First-principles data

formula & space group & system & functional & calculated bandgap energy [eV] & observed \\
\hline
Bi4Ba8OF2 & I4/mmm & - & HSE06 & 0.97 & - \\
Nb2VTiN2 & Imm2 & lattice parameters set to TiVMo2N2 values & HSE06 & 0.00 & - \\
CsAlO4Te & Pnma & - & HSE06 & 4.98 & - \\
BeLiKCl4 & P21/m & - & HSE06 & 6.64 & - \\
Bi2CaBa2 & Ibam & - & r2SCAN+rVV10 & 0.87 & - \\
CaVxSn1−xO3 (x = 0.5) & Pnma & statistically disordered mixed crystal & HSE06 & 2.61 & - \\
InK2Cl3 & Pmmn & - & HSE06 & 3.82 & - \\
Cd2SrP2 & P-3m1 & lattice parameters set to CaCd2P2 values & GLLB-SC & 1.72 & Cd2SrP2 (P-3m1): band gap 1.29 eV (a direct gap, at 298 K, by photoluminescence, on a powder) \\
PbHgCs2Cl6 & Fm-3m & - & PBEsol+D3(BJ) & 1.44 & - \\
BeMg2S3 & Imm2 & - & DD-r2SCANH & 5.27 & - \\
SnWV6 & Pm-3 & - & HSE12 & 0.00 & - \\
Ir2Ti & Pnma & - & HSE06 & 0.00 & - \\
BiSb3Se4Te2 & Cm & 2D sheet, number of layers: 3 & LDA & 0.48 & - \\
Fr2PIBr4 & I4mm & - & r2SCAN+D3(BJ)-ATM & 2.46 & - \\
Al2Mg2Se3Te2 & P-3m1 & - & r2SCAN+D3(BJ) & 2.24 & - \\
Pb2CaRb3Cl9 & P-3m1 & - & HSE06 & 4.22 & - \\